Computed values

We ran DFT-r2SCAN on RhGa2 [Pnma] and found that its real part of the dielectric function at 633 nm is 10 and its absorptive part ε2 of the complex permittivity for 633 nm light is 19.

When Bi3In5 [I4/mcm] is calculated with r2SCAN+rVV10, the In 5s projected DOS at the Fermi level (states/eV per In atom) is 0.14, the In 5p projected DOS at the Fermi level (states/eV per In atom) is 0.20, the Bi 6s projected DOS at the Fermi level (states/eV per Bi atom) is 0.024 and the Bi 6p projected DOS at the Fermi level (states/eV per Bi atom) is 0.67.

When L12 Pt3Hf [Pm-3m] is calculated with DFT-r2SCAN, the atomic volume is 16 Å^3/atom. In experiments on Pt3Hf (P63/mmc), the volume is 15.83 Å³/atom (diffraction).

When SF7B [R3m] is calculated with HSE06+D3, the E_form is -2.3 eV atom⁻¹. As measured, SF7B (phase not stated) has a formation enthalpy of -2025 kJ/mol, or -2.332 eV/atom (298 K).

We ran r2SCAN with spin–orbit coupling on free carriers (electrons) in HfSc2MgS6 [R3] and found that its S at carrier concentration 1e+18 cm⁻³ and T = 600 K is -776 μV K⁻¹, its S at carrier concentration 1e+19 cm⁻³ and T = 600 K is -578 μV K⁻¹, its S at carrier concentration 1e+20 cm⁻³ and T = 600 K is -381 μV K⁻¹ and its S at carrier concentration 1e+21 cm⁻³ and T = 600 K is -192 μV K⁻¹.

We ran MS1 on a (110) slab of SnMgN2 [I-42d] (t_film = 5.1 Å) and found that its surface electron affinity χ is 4.1 eV.

When Ga9Ir2 [Pc] is calculated with DFT-r2SCAN, the bulk resistivity times mean free path along the axis where the product is largest is 45.2 ×10⁻¹⁶ Ω m².

We ran DFT-r2SCAN on GaCu2S3 [Imm2] and found that its reflectance at 450 nm is 17 %, its reflectance at 550 nm is 13 %, its reflectance at 633 nm is 7 % and its reflectance at 650 nm is 7 %.